DFT results

According to harmonic phonons in HSE06 (as a correction to r2SCAN's), B1 BaO has a vibrational entropy at 298 K by HSE06 of 73.0 J/(mol K), a harmonic heat capacity at 298 K by HSE06 of 47.0 J/(mol K), a ratio of the lowest phonon gap's upper edge to its lower (1 if there is no gap) by HSE06 of 1, a highest phonon at Γ without the LO shift by HSE06 of 96 cm⁻¹, a most imaginary phonon (negative, or 0 if there is none) by HSE06 of 0 cm⁻¹ and a lowest optical phonon at Γ (negative if imaginary) by HSE06 of 96 cm⁻¹. In the lab, it shows a standard entropy of 72.1 J/(mol K) (298.15 K, evaluated compilation), a heat capacity of 47.45 J/(mol K) (298 K) and a highest zone-centre phonon of 146 cm⁻¹ (infrared TO mode).

According to harmonic phonons in HSE06 (as a correction to r2SCAN's, with PBEsol+U's Born charges), SrRu2O6 in P-31m, no. 162 has a vibrational entropy at 298 K by HSE06 of 173.7 J/(mol K), a harmonic heat capacity at 298 K by HSE06 of 168.3 J/(mol K), a ratio of the lowest phonon gap's upper edge to its lower (1 if there is no gap) by HSE06 of 1.06, a highest phonon at Γ without the LO shift by HSE06 of 693 cm⁻¹, a most imaginary phonon (negative, or 0 if there is none) by HSE06 of 0 cm⁻¹ and a lowest optical phonon at Γ (negative if imaginary) by HSE06 of 122 cm⁻¹. In the lab, it shows a highest zone-centre phonon of 632.5 cm⁻¹ (layered hexagonal, Ru honeycomb, powder, 300 K, polarized Raman).

According to harmonic phonons in HSE06 (as a correction to r2SCAN's), X2-Sc2SiO5 in C2/c has a vibrational entropy at 298 K by HSE06 of 124.8 J/(mol K), a harmonic heat capacity at 298 K by HSE06 of 137.6 J/(mol K), a ratio of the lowest phonon gap's upper edge to its lower (1 if there is no gap) by HSE06 of 1.18, a highest phonon at Γ without the LO shift by HSE06 of 1025 cm⁻¹, a most imaginary phonon (negative, or 0 if there is none) by HSE06 of 0 cm⁻¹ and a lowest optical phonon at Γ (negative if imaginary) by HSE06 of 121 cm⁻¹.

According to harmonic phonons in HSE06 (as a correction to r2SCAN's), wurtzite-derived ZnTiN2 has a vibrational entropy at 298 K by HSE06 of 70.8 J/(mol K), a harmonic heat capacity at 298 K by HSE06 of 72.8 J/(mol K), a ratio of the lowest phonon gap's upper edge to its lower (1 if there is no gap) by HSE06 of 1.14, a highest phonon at Γ without the LO shift by HSE06 of 797 cm⁻¹, a most imaginary phonon (negative, or 0 if there is none) by HSE06 of 0 cm⁻¹ and a lowest optical phonon at Γ (negative if imaginary) by HSE06 of 127 cm⁻¹.

At the harmonic phonons in HSE06 (as a correction to r2SCAN's) level, β-MgMoO4 shows a vibrational entropy at 298 K by HSE06 of 116.4 J/(mol K), a harmonic heat capacity at 298 K by HSE06 of 109.2 J/(mol K), a ratio of the lowest phonon gap's upper edge to its lower (1 if there is no gap) by HSE06 of 1.51, a highest phonon at Γ without the LO shift by HSE06 of 1018 cm⁻¹, a most imaginary phonon (negative, or 0 if there is none) by HSE06 of 0 cm⁻¹ and a lowest optical phonon at Γ (negative if imaginary) by HSE06 of 51 cm⁻¹. When it is measured, the standard entropy is 118.8 J/(mol K) (298 K) and the heat capacity is 26.57 cal/(mol K) (298 K).

At the harmonic phonons in HSE06 (as a correction to r2SCAN's) level, ordered InAs0.5P0.5 in P-4m2, no. 115 shows a vibrational entropy at 298 K by HSE06 of 69.2 J/(mol K), a harmonic heat capacity at 298 K by HSE06 of 46.2 J/(mol K), a ratio of the lowest phonon gap's upper edge to its lower (1 if there is no gap) by HSE06 of 1.16, a highest phonon at Γ without the LO shift by HSE06 of 302 cm⁻¹, a most imaginary phonon (negative, or 0 if there is none) by HSE06 of 0 cm⁻¹ and a lowest optical phonon at Γ (negative if imaginary) by HSE06 of 64 cm⁻¹.

According to harmonic phonons in HSE06 (as a correction to r2SCAN's), CaFe2O4-type BaLa2O4 has a vibrational entropy at 298 K by HSE06 of 204.4 J/(mol K), a harmonic heat capacity at 298 K by HSE06 of 155.4 J/(mol K), a ratio of the lowest phonon gap's upper edge to its lower (1 if there is no gap) by HSE06 of 1.13, a highest phonon at Γ without the LO shift by HSE06 of 547 cm⁻¹, a most imaginary phonon (negative, or 0 if there is none) by HSE06 of 0 cm⁻¹ and a lowest optical phonon at Γ (negative if imaginary) by HSE06 of 38 cm⁻¹.

At the harmonic phonons in HSE06 (as a correction to r2SCAN's) level, monoclinic ZnAs2 shows a vibrational entropy at 298 K by HSE06 of 101.1 J/(mol K), a harmonic heat capacity at 298 K by HSE06 of 69.9 J/(mol K), a ratio of the lowest phonon gap's upper edge to its lower (1 if there is no gap) by HSE06 of 1, a highest phonon at Γ without the LO shift by HSE06 of 277 cm⁻¹, a most imaginary phonon (negative, or 0 if there is none) by HSE06 of 0 cm⁻¹ and a lowest optical phonon at Γ (negative if imaginary) by HSE06 of 55 cm⁻¹.